B1 NaF: calculated and measured properties

C11
- calculated, PBE0: 102 GPa
- calculated, BEEF-vdW: 89.9 GPa
- calculated, LAK: 144 GPa
- calculated, MACE-MPA-0+D3(BJ) (machine-learned potential): 84.33 GPa
- calculated, DFT-PBEsol: 105 GPa
- calculated, r2SCAN+D3(BJ): 129.4 GPa
- calculated, HSEsol: 111 GPa
- calculated, DFT-PBE: 90.98 GPa
- calculated, optB86b-vdW: 106 GPa
- calculated, MACE-MPA-0 (machine-learned potential): 76.12 GPa
- calculated, DFT-r2SCAN: 119 GPa
- calculated, DFT (LDA): 135.1 GPa
- calculated, DFT-HSE06: 102 GPa
- calculated, r2SCAN+rVV10: 127 GPa
- experiment: 97 GPa (NaCl type, single crystal, 300 K)
- experiment: 94.5 GPa
- experiment: 96.3 GPa (single crystal, 300 K)

Band gap
- calculated, GW (G0W0@PBEsol): 10.65 eV
- calculated, DFT-r2SCAN: 7.28 eV
- calculated, mTASK, on the r2SCAN structure: 11.73 eV
- calculated, DFT-PBEsol: 6.18 eV
- calculated, revPBE: 6.10 eV
- calculated, TPSS: 6.64 eV
- calculated, PBE+D4: 6.16 eV
- calculated, mBJ: 11.12 eV
- calculated, r2SCAN with spin-orbit coupling, on the r2SCAN structure: 7.26 eV
- calculated, DFT (LDA): 6.34 eV
- calculated, PBE0: 9.18 eV
- calculated, DFT-HSE06: 8.64 eV
- calculated, GW (G0W0@PBE): 10.64 eV
- calculated, PBE+D3: 6.30 eV
- experiment: 11.6 eV (NaCl structure)
- experiment: 11.5 eV (approximate)

Heat capacity at 300 K
- calculated, DFT-PBE: 47.76 J/(K mol NaF)
- calculated, PET-OMAD-S (machine-learned potential): 47.7 J/(K mol NaF)
- calculated, DFT-PBEsol: 47.22 J/(K mol NaF)
- calculated, DFT (LDA): 45.98 J/(K mol NaF)
- calculated, r2SCAN, quasi-harmonic to first order, at constant pressure, with the electrons' part, if any: 46.8 J/(K mol NaF)
- experiment: 46.8 J/(mol K) (heat capacity, 298 K)
- experiment: 46.85 J/(mol K) (heat capacity, 298 K)
- experiment: 48.86 J/(mol K) (heat capacity, 298 K)
- experiment: 11 cal/(mol K) (heat capacity, 298 K)

Transverse speed of sound
- calculated, PW91: 3.369 km/s
- calculated, DFT-PBEsol: 3.372 km/s
- calculated, PET-MAD-S 1.6 (machine-learned potential): 3.449 km/s
- calculated, PBE+D3: 3.41 km/s
- calculated, revPBE: 3.2 km/s
- calculated, MACE-MPA-0+D3(BJ) (machine-learned potential): 3.115 km/s
- calculated, rev-vdW-DF2: 3.408 km/s
- calculated, r2SCAN+rVV10: 3.55 km/s
- calculated, DFT-r2SCAN: 3.51 km/s
- calculated, DFT-PBE: 3.323 km/s
- calculated, vdW-DF-cx: 3.339 km/s
- calculated, MS2: 3.43 km/s
- calculated, DFT (LDA): 3.508 km/s
- calculated, OFR2: 3.52 km/s
- experiment: 3.34 km/s (rock salt, polycrystal)

Bulk modulus
- calculated, DFT-r2SCAN: 55 GPa
- calculated, PBEsol, Reuss's bound at 300 K, on the crystal relaxed again in that: 41.8 GPa
- calculated, PET-OMat, Reuss's bound at 300 K, on a structure that the potential relaxed and DFT didn't: 37.2 GPa
- calculated, PBE+D3(BJ): 51.61 GPa
- calculated, HSE06+D3: 57.5 GPa
- calculated, DFT-PBE: 45.14 GPa
- calculated, DFT (LDA): 61.54 GPa
- calculated, r2SCANh: 55.5 GPa
- calculated, BLYP: 44.4 GPa
- calculated, DFT-PBEsol: 49.59 GPa
- calculated, r2SCAN, Reuss's bound at 300 K: 47.5 GPa
- calculated, PW91: 47.98 GPa
- calculated, DFT-HSE06: 49.5 GPa
- calculated, PBE0: 49.5 GPa
- experiment: 46.48 GPa (NaCl structure, ultrasonic)

LO phonon
- calculated, DFT (LDA): 428 cm⁻¹
- calculated, r2SCAN+rVV10: 428 cm⁻¹
- calculated, r2SCAN+D4: 423 cm⁻¹
- calculated, DFT-PBEsol: 401 cm⁻¹
- calculated, DFT-PBE: 389 cm⁻¹
- calculated, r2SCAN0: 431 cm⁻¹
- calculated, r2SCAN+D3: 430 cm⁻¹
- calculated, HSEsol: 419 cm⁻¹
- calculated, revPBE: 373 cm⁻¹
- calculated, r2SCANh: 425 cm⁻¹
- calculated, PBE0: 410 cm⁻¹
- calculated, DFT-r2SCAN: 420 cm⁻¹
- calculated, RPBE: 371 cm⁻¹
- calculated, DFT-HSE06: 410 cm⁻¹
- experiment: 427 cm⁻¹ (rock-salt, far-IR reflectance)
- experiment: 418 cm⁻¹ (cubic)
- experiment: 420 cm⁻¹ (rock salt)
- experiment: 434 cm⁻¹

Young's modulus
- calculated, DFT (LDA): 92.64 GPa
- calculated, DFT-r2SCAN: 87.6 GPa
- calculated, BEEF-vdW: 76.7 GPa
- calculated, DFT-PBE: 72.7 GPa
- calculated, revTPSS: 75.7 GPa
- calculated, vdW-DF2: 80.9 GPa
- calculated, HSEsol: 84.6 GPa
- calculated, revPBE: 63 GPa
- calculated, MS2: 82.7 GPa
- calculated, LAK: 93.6 GPa
- calculated, PBE0: 80.2 GPa
- calculated, DFT-PBEsol: 78.98 GPa
- calculated, r2SCAN0: 91.3 GPa
- calculated, PBE+D3: 80.8 GPa
- experiment: 79.01 GPa (single crystal)
- experiment: 76 GPa

C12
- calculated, vdW-DF2: 22.1 GPa
- calculated, PBE+D3: 20.8 GPa
- calculated, DFT-PBEsol: 21.86 GPa
- calculated, DFT (LDA): 24.85 GPa
- calculated, PBE0: 23.4 GPa
- calculated, OFR2: 21.2 GPa
- calculated, revPBE+D3: 17.3 GPa
- calculated, MACE-MPA-0 (machine-learned potential): 19.68 GPa
- calculated, DFT-HSE06: 23.5 GPa
- calculated, DFT-r2SCAN: 22.3 GPa
- calculated, PET-MAD-S 1.6 (machine-learned potential): 20.85 GPa
- calculated, rVV10: 22 GPa
- calculated, DFT-PBE: 22.02 GPa
- calculated, PW91: 22.93 GPa
- experiment: 24.2 GPa (single crystal)
- experiment: 24.59 GPa (300 K)
- experiment: 23.8 GPa

Lattice thermal conductivity at 300 K
- calculated, DFT-r2SCAN: 19 W/(m K)
- calculated, PET-MAD-S 1.6+D3(BJ) (machine-learned potential): 24.22 W/(m K)
- experiment: 10.5 W/(m K) (thermal conductivity, polycrystal, 273 K, pressed at 8000 atm)
- experiment: 21.1 W/(m K) (thermal conductivity, single crystal, 298 K)
- experiment: 16.5 W/(m K) (thermal conductivity, 300 K)
- experiment: 18.4 W/(m K) (thermal conductivity, 300 K)

Volume
- calculated, RPBE: 14.1 Å³/atom
- calculated, DFT-PBE: 12.95 Å³/atom
- calculated, PBE0: 12.45 Å³/atom
- calculated, PBEsol, at 300 K with vibrations, on the crystal relaxed again in that: 12.86 Å³/atom
- calculated, SevenNet-0+D3(BJ) (machine-learned potential): 12.37 Å³/atom
- calculated, DFT (LDA): 11.49 Å³/atom
- calculated, HSEsol: 12.03 Å³/atom
- calculated, MACE-MPA-0 (a learned potential that was trained on PBE), at its own relaxed structure and not DFT's: 13.33 Å³/atom
- calculated, PET-OMat (a learned potential that was trained on PBE), at its own relaxed structure and not DFT's: 12.93 Å³/atom
- calculated, r2SCAN+D4: 11.89 Å³/atom
- calculated, DFT-PBEsol: 12.4 Å³/atom
- calculated, DFT-HSE06: 12.46 Å³/atom
- calculated, PET-OMat-S+D3(BJ) (machine-learned potential): 12.35 Å³/atom
- calculated, PBEsol+D3: 12.14 Å³/atom
- experiment: 12.49 Å³/atom (341 K, diffraction)